Laboratory data

composition & method & value [cal/mol] \\
\hline
HgS (P3221, powder): Directly determined enthalpy of the transition from cinnabar to zinc-blende HgS (metacinnabar), H(zinc blende) minus H(cinnabar), per mole of HgS; positive means cinnabar is lower & experiment & 950 \\
WO3 (P21/c): Heat absorbed per mole of WO3 on heating through the 330 degC transition (room-temperature monoclinic to orthorhombic, the first step towards the tetragonal phases; phases as assigned by diffraction in other work) & experiment & 330 \\
InP (F-43m): Solid-phase interaction parameter W of InP(1-x)Sb(x), with mixing enthalpy W*x*(1-x) (positive means mixing costs energy), derived from the measured InP-InSb phase diagram, in which InP dissolves under 2 mol% InSb & experiment & 6634 \\
La (P63/mmc, polycrystal, 1141.15 K): Enthalpy of the fcc to bcc transition of La at 868 degC (1141 K) and ambient pressure, H(bcc) minus H(fcc); positive means heat is absorbed on forming bcc. The reference is fcc La, not the dhcp ground state & experiment & 753 \\